First-principles data

crystal	space group	system	theory	remark	result	experiment
cubic RuSe2	Pa-3	-	PBEsol	without LO-TO splitting	highest-frequency Γ mode without LO–TO splitting 283 1/cm	-
cubic CaSn3	Pm-3m	-	isotropic Eliashberg theory in PBEsol	-	superconducting transition temperature from isotropic Eliashberg theory 0.1 K	-
orthorhombic AlCuNi	Imm2	-	PBEsol	-	cell volume per atom 11.7 Å3/atom	-
monoclinic InSn	C2/m	(010) facet, film 8.4 angstroms in thickness	PET-OMAD-S (machine-learned potential)	-	surface energy 0.48 J/m²	-
cubic BeTe	F-43m	at 4 gigapascals	PBEsol	-	cell volume per atom 20.8 Å3/atom	-
monoclinic O6Sb2W	Pc	-	r2SCAN	-	density ρ 6.77 g/cm³; energy relative to the most stable decomposition products -22 meV per atom; cohesive energy 5.18 eV per atom	O6Sb2W (tungstibite, P21212): density 6.9 g/cm³ (single crystal)
tetragonal MoO5V	P4/n	-	r2SCAN+U+rVV10	-	E_form -2.09 eV per atom	-
monoclinic Br2La2Si	C2/m	-	r2SCAN+rVV10	-	E_form -1.59 eV per atom	-
Ti2Ni2InSb	R3m	-	r2SCAN	-	computed direct gap Eg^dir 0.61 eV	-
tetragonal Ca2In3Mg	P4/mmm	-	r2SCAN	-	magnetization M 0.00 Bohr magnetons per atom	-
tetragonal Cl4MnNa2	P4_2/mmc	-	r2SCAN+U	-	magnetization M 0.00 Bohr magnetons per atom	-
Ge:Ga ([Ga] = 10^20.05 cm⁻³) grown at 900 °C	-	-	HSE (25% exact exchange in Si, 33% in Ge) defect energies with mass action	-	base-10 logarithm of the hole concentration per cm³ 20.05	-
LiB	R-3m	-	r2SCAN+rVV10	-	magnetization M 0.00 Bohr magnetons per atom	-
tetragonal F2Na8Te3	I-4m2	-	r2SCAN	-	E_form -1.65 eV per atom	-
monoclinic F3Fe2O	P2_1	-	r2SCAN+U	-	largest site-resolved magnetic moment 3.81 μ_B; magnetisation μ0M 0.00 T; energy by which FM order is favored over the best competing order -124 meV per magnetic atom	-
hexagonal AcGeNi4	P-6m2	-	r2SCAN	-	magnetization M 0.00 Bohr magnetons per atom	-
ThBeSi	I41md	-	r2SCAN+rVV10	-	E_form -0.66 eV per atom	-
4H-CSi	-	(10-10) facet, 10.7 Å thick hydrogen-passivated film	PBE+D4	-	computed VBM–CBM gap 2.57 eV	bulk CSi (4H polytype, P63mc): band gap 3.26 eV
tetragonal AuHf2	I4/mmm	-	PBEsol	-	ρλ figure of merit for basal-plane transport 18.88 10⁻¹⁶ Ω m²; ρλ product along [001] 21.36 10⁻¹⁶ Ω m²	-
AlB2-type MgB2	P6/mmm	-1.6% biaxial strain in the (11-20) plane	PBEsol	-	cell volume per atom 9.2 Å3/atom	unstrained MgB2 (P6/mmm): volume 9.68 Å³/atom (diffraction)
orthorhombic F7MnTi	Imma	-	r2SCAN+U	-	density ρ 3.01 g/cm³; energy relative to the most stable decomposition products 69 meV per atom	-
tetragonal ordered Zr0.5Ti0.5C	P4/mmm	-	PBEsol	-	compression modulus 243 GPa	-
monoclinic BiS3Sb	P2_1/m	-	PBEsol	-	density ρ 5.83 g/cm³	-
monoclinic FO2RbSe	Pc	-	r2SCAN	-	energy relative to the most stable decomposition products 7 meV per atom; cohesive energy 3.61 eV per atom	-